We ran r2SCAN+U on trigonal CoTiTeO6 (space group P-31c, no. 163) and found that its ratio of bulk modulus to shear modulus is 2.26, its speed of longitudinal sound waves is 6.48 km s⁻¹, its transverse speed of sound is 3.42 km s⁻¹, its Debye-averaged speed of sound is 3.82 km s⁻¹, its Θ_D is 509 K and its minimum lattice thermal conductivity κ_min is 1.5 W/mK.
We ran r2SCAN+rVV10 on Pr3OsI3 (space group P21/m) and found that its ratio of bulk modulus to shear modulus is 1.69, its speed of longitudinal sound waves is 2.73 km s⁻¹, its transverse speed of sound is 1.57 km s⁻¹, its Debye-averaged speed of sound is 1.74 km s⁻¹, its Θ_D is 158 K and its minimum lattice thermal conductivity κ_min is 0.30 W/mK.
When orthorhombic Na2NHSO3 (space group Pccn, no. 56) is calculated with r2SCAN, the ratio of bulk modulus to shear modulus is 1.62, the speed of longitudinal sound waves is 4.58 km s⁻¹, the transverse speed of sound is 2.66 km s⁻¹, the Debye-averaged speed of sound is 2.95 km s⁻¹, the Θ_D is 381 K and the minimum lattice thermal conductivity κ_min is 1.0 W/mK.
When orthorhombic Ca5Al2N4 (space group Cmce, no. 64) is calculated with r2SCAN, the ratio of bulk modulus to shear modulus is 1.42, the speed of longitudinal sound waves is 7.41 km s⁻¹, the transverse speed of sound is 4.46 km s⁻¹, the Debye-averaged speed of sound is 4.93 km s⁻¹, the Θ_D is 564 K and the minimum lattice thermal conductivity κ_min is 1.3 W/mK.
We ran r2SCAN on orthorhombic Ca2Pd5Ga5 (space group Pmmm, no. 47) (remark: metallic, and in good metals electrons carry most of the heat) and found that its ratio of bulk modulus to shear modulus is 2.64, its speed of longitudinal sound waves is 4.58 km s⁻¹, its transverse speed of sound is 2.30 km s⁻¹, its Debye-averaged speed of sound is 2.58 km s⁻¹, its Θ_D is 294 K and its minimum lattice thermal conductivity κ_min is 0.75 W/mK.
We ran r2SCAN+U on monoclinic MnP3O9 (space group Cc, no. 9) and found that its ratio of bulk modulus to shear modulus is 2.06, its speed of longitudinal sound waves is 5.39 km s⁻¹, its transverse speed of sound is 2.92 km s⁻¹, its Debye-averaged speed of sound is 3.26 km s⁻¹, its Θ_D is 418 K and its minimum lattice thermal conductivity κ_min is 1.2 W/mK.
We ran r2SCAN on TiTa4W (space group C2/m) (remark: metallic, and in good metals electrons carry most of the heat) and found that its ratio of bulk modulus to shear modulus is 2.71, its speed of longitudinal sound waves is 4.42 km s⁻¹, its transverse speed of sound is 2.20 km s⁻¹, its Debye-averaged speed of sound is 2.47 km s⁻¹, its Θ_D is 283 K and its minimum lattice thermal conductivity κ_min is 0.73 W/mK.
We ran r2SCAN on orthorhombic FeSeS (space group Pmn21, no. 31) and found that its ratio of bulk modulus to shear modulus is 1.19, its speed of longitudinal sound waves is 6.88 km s⁻¹, its transverse speed of sound is 4.33 km s⁻¹, its Debye-averaged speed of sound is 4.76 km s⁻¹, its Θ_D is 576 K and its minimum lattice thermal conductivity κ_min is 1.4 W/mK.
We ran r2SCAN on tetragonal LaPd2Ga2 (space group I4/mmm, no. 139) (remark: metallic, and in good metals electrons carry most of the heat) and found that its ratio of bulk modulus to shear modulus is 4.77, its speed of longitudinal sound waves is 3.92 km s⁻¹, its transverse speed of sound is 1.59 km s⁻¹, its Debye-averaged speed of sound is 1.80 km s⁻¹, its Θ_D is 198 K and its minimum lattice thermal conductivity κ_min is 0.54 W/mK. In the lab, LaPd2Ga2 (Cmme) shows a Debye temperature of 174 K (calorimetric, T^3 term of the low-temperature heat capacity).
We ran r2SCAN on tetragonal Mn2Rh5SiB2 (space group P4/mbm, no. 127) (remark: metallic, and in good metals electrons carry most of the heat) and found that its ratio of bulk modulus to shear modulus is 2.16, its speed of longitudinal sound waves is 6.42 km s⁻¹, its transverse speed of sound is 3.43 km s⁻¹, its Debye-averaged speed of sound is 3.84 km s⁻¹, its Θ_D is 496 K and its minimum lattice thermal conductivity κ_min is 1.4 W/mK.
When orthorhombic CsCrI3 (space group Pbcn, no. 60) is calculated with r2SCAN+U+rVV10, the ratio of bulk modulus to shear modulus is 2.67, the speed of longitudinal sound waves is 2.16 km s⁻¹, the transverse speed of sound is 1.08 km s⁻¹, the Debye-averaged speed of sound is 1.21 km s⁻¹, the Θ_D is 106 K and the minimum lattice thermal conductivity κ_min is 0.21 W/mK.
We ran r2SCAN on Y3Mg3PtAu2 (space group P-62m) (remark: metallic, and in good metals electrons carry most of the heat) and found that its ratio of bulk modulus to shear modulus is 3.65, its speed of longitudinal sound waves is 3.78 km s⁻¹, its transverse speed of sound is 1.69 km s⁻¹, its Debye-averaged speed of sound is 1.91 km s⁻¹, its Θ_D is 202 K and its minimum lattice thermal conductivity κ_min is 0.50 W/mK.
When hexagonal TiCrIr2B2 (space group P-62m, no. 189) is calculated with r2SCAN (remark: metallic, and in good metals electrons carry most of the heat), the ratio of bulk modulus to shear modulus is 1.70, the speed of longitudinal sound waves is 6.21 km s⁻¹, the transverse speed of sound is 3.56 km s⁻¹, the Debye-averaged speed of sound is 3.96 km s⁻¹, the Θ_D is 526 K and the minimum lattice thermal conductivity κ_min is 1.5 W/mK.
We ran r2SCAN on monoclinic Fe3Co (space group C2/m, no. 12) (remark: metallic, and in good metals electrons carry most of the heat) and found that its ratio of bulk modulus to shear modulus is 1.96, its speed of longitudinal sound waves is 6.34 km s⁻¹, its transverse speed of sound is 3.49 km s⁻¹, its Debye-averaged speed of sound is 3.89 km s⁻¹, its Θ_D is 514 K and its minimum lattice thermal conductivity κ_min is 1.5 W/mK.
When orthorhombic SrZr2N3 (space group Immm, no. 71) is calculated with r2SCAN (remark: metallic, and in good metals electrons carry most of the heat), the ratio of bulk modulus to shear modulus is 1.97, the speed of longitudinal sound waves is 6.68 km s⁻¹, the transverse speed of sound is 3.67 km s⁻¹, the Debye-averaged speed of sound is 4.09 km s⁻¹, the Θ_D is 493 K and the minimum lattice thermal conductivity κ_min is 1.3 W/mK.
When BaMg5Pd2 (space group Immm) is calculated with r2SCAN (remark: metallic, and in good metals electrons carry most of the heat), the ratio of bulk modulus to shear modulus is 2.21, the speed of longitudinal sound waves is 4.05 km s⁻¹, the transverse speed of sound is 2.15 km s⁻¹, the Debye-averaged speed of sound is 2.40 km s⁻¹, the Θ_D is 248 K and the minimum lattice thermal conductivity κ_min is 0.56 W/mK.
When rhombohedral NiCoTe6 (space group R-3, no. 148) is calculated with r2SCAN (remark: metallic, and in good metals electrons carry most of the heat), the ratio of bulk modulus to shear modulus is 3.02, the speed of longitudinal sound waves is 3.59 km s⁻¹, the transverse speed of sound is 1.72 km s⁻¹, the Debye-averaged speed of sound is 1.94 km s⁻¹, the Θ_D is 201 K and the minimum lattice thermal conductivity κ_min is 0.47 W/mK.
We ran r2SCAN on TiAu4 (space group I4/m) (remark: metallic, and in good metals electrons carry most of the heat) and found that its ratio of bulk modulus to shear modulus is 3.60, its speed of longitudinal sound waves is 3.64 km s⁻¹, its transverse speed of sound is 1.64 km s⁻¹, its Debye-averaged speed of sound is 1.85 km s⁻¹, its Θ_D is 214 K and its minimum lattice thermal conductivity κ_min is 0.58 W/mK.
When monoclinic Ca2Ir2Si2B (space group C2/m, no. 12) is calculated with r2SCAN (remark: metallic, and in good metals electrons carry most of the heat), the ratio of bulk modulus to shear modulus is 1.68, the speed of longitudinal sound waves is 5.08 km s⁻¹, the transverse speed of sound is 2.93 km s⁻¹, the Debye-averaged speed of sound is 3.25 km s⁻¹, the Θ_D is 371 K and the minimum lattice thermal conductivity κ_min is 0.90 W/mK.
When tetragonal MgCdO2 (space group I-42d, no. 122) is calculated with r2SCAN, the ratio of bulk modulus to shear modulus is 3.62, the speed of longitudinal sound waves is 5.58 km s⁻¹, the transverse speed of sound is 2.51 km s⁻¹, the Debye-averaged speed of sound is 2.83 km s⁻¹, the Θ_D is 351 K and the minimum lattice thermal conductivity κ_min is 1.0 W/mK.
We ran r2SCAN on rhombohedral MnFe3Si4 (space group R3, no. 146) (remark: metallic, and in good metals electrons carry most of the heat) and found that its ratio of bulk modulus to shear modulus is 1.82, its speed of longitudinal sound waves is 7.63 km s⁻¹, its transverse speed of sound is 4.29 km s⁻¹, its Debye-averaged speed of sound is 4.78 km s⁻¹, its Θ_D is 637 K and its minimum lattice thermal conductivity κ_min is 1.8 W/mK.
We ran r2SCAN+U on monoclinic Ba2MnNbO6 (space group C2/c, no. 15) and found that its ratio of bulk modulus to shear modulus is 1.68, its speed of longitudinal sound waves is 6.32 km s⁻¹, its transverse speed of sound is 3.64 km s⁻¹, its Debye-averaged speed of sound is 4.05 km s⁻¹, its Θ_D is 507 K and its minimum lattice thermal conductivity κ_min is 1.3 W/mK.
When orthorhombic Y3RhPt2ZnIn2 (space group Amm2, no. 38) is calculated with r2SCAN (remark: metallic, and in good metals electrons carry most of the heat), the ratio of bulk modulus to shear modulus is 3.18, the speed of longitudinal sound waves is 4.05 km s⁻¹, the transverse speed of sound is 1.90 km s⁻¹, the Debye-averaged speed of sound is 2.14 km s⁻¹, the Θ_D is 232 K and the minimum lattice thermal conductivity κ_min is 0.58 W/mK.
We ran r2SCAN+U+rVV10 on monoclinic (O2)Mn2F9 (space group C2/c, no. 15) and found that its ratio of bulk modulus to shear modulus is 1.97, its speed of longitudinal sound waves is 4.02 km s⁻¹, its transverse speed of sound is 2.21 km s⁻¹, its Debye-averaged speed of sound is 2.46 km s⁻¹, its Θ_D is 319 K and its minimum lattice thermal conductivity κ_min is 0.89 W/mK.
When monoclinic BaCuF5 (space group C2/m, no. 12) is calculated with r2SCAN, the ratio of bulk modulus to shear modulus is 1.76, the speed of longitudinal sound waves is 4.46 km s⁻¹, the transverse speed of sound is 2.53 km s⁻¹, the Debye-averaged speed of sound is 2.82 km s⁻¹, the Θ_D is 352 K and the minimum lattice thermal conductivity κ_min is 0.93 W/mK.
We ran r2SCAN on trigonal ScRh3Al2 (space group P-3m1, no. 164) (remark: metallic, and in good metals electrons carry most of the heat) and found that its ratio of bulk modulus to shear modulus is 1.89, its speed of longitudinal sound waves is 6.39 km s⁻¹, its transverse speed of sound is 3.56 km s⁻¹, its Debye-averaged speed of sound is 3.96 km s⁻¹, its Θ_D is 486 K and its minimum lattice thermal conductivity κ_min is 1.3 W/mK.
When Ti2PdPt3 (space group Cmmm) is calculated with r2SCAN (remark: metallic, and in good metals electrons carry most of the heat), the ratio of bulk modulus to shear modulus is 2.37, the speed of longitudinal sound waves is 4.93 km s⁻¹, the transverse speed of sound is 2.56 km s⁻¹, the Debye-averaged speed of sound is 2.86 km s⁻¹, the Θ_D is 345 K and the minimum lattice thermal conductivity κ_min is 0.91 W/mK.
When Y4Ge2N (space group I4/mmm) is calculated with r2SCAN (remark: metallic, and in good metals electrons carry most of the heat), the ratio of bulk modulus to shear modulus is 1.68, the speed of longitudinal sound waves is 5.46 km s⁻¹, the transverse speed of sound is 3.14 km s⁻¹, the Debye-averaged speed of sound is 3.49 km s⁻¹, the Θ_D is 366 K and the minimum lattice thermal conductivity κ_min is 0.81 W/mK.
When tetragonal La3YCu2O8 (space group P4mm, no. 99) is calculated with r2SCAN, the ratio of bulk modulus to shear modulus is 2.36, the speed of longitudinal sound waves is 5.88 km s⁻¹, the transverse speed of sound is 3.06 km s⁻¹, the Debye-averaged speed of sound is 3.42 km s⁻¹, the Θ_D is 425 K and the minimum lattice thermal conductivity κ_min is 1.2 W/mK.
When monoclinic AuSn2Se4 (space group Cc, no. 9) is calculated with r2SCAN+rVV10 (remark: metallic, and in good metals electrons carry most of the heat), the ratio of bulk modulus to shear modulus is 3.02, the speed of longitudinal sound waves is 3.17 km s⁻¹, the transverse speed of sound is 1.52 km s⁻¹, the Debye-averaged speed of sound is 1.71 km s⁻¹, the Θ_D is 173 K and the minimum lattice thermal conductivity κ_min is 0.40 W/mK.
When orthorhombic Y2ScRu (space group Pnma, no. 62) is calculated with r2SCAN (remark: metallic, and in good metals electrons carry most of the heat), the ratio of bulk modulus to shear modulus is 2.12, the speed of longitudinal sound waves is 4.48 km s⁻¹, the transverse speed of sound is 2.41 km s⁻¹, the Debye-averaged speed of sound is 2.69 km s⁻¹, the Θ_D is 274 K and the minimum lattice thermal conductivity κ_min is 0.60 W/mK.
When hexagonal Mg6PdSb2 (space group P-62m, no. 189) is calculated with r2SCAN (remark: metallic, and in good metals electrons carry most of the heat), the ratio of bulk modulus to shear modulus is 2.57, the speed of longitudinal sound waves is 4.41 km s⁻¹, the transverse speed of sound is 2.23 km s⁻¹, the Debye-averaged speed of sound is 2.50 km s⁻¹, the Θ_D is 266 K and the minimum lattice thermal conductivity κ_min is 0.63 W/mK.